Values from experiment

Q: What unit cell volume has been measured for NaBeSi3O8 (Pnma, 104 atoms per cell, diffraction)?
A: 1270 Å³.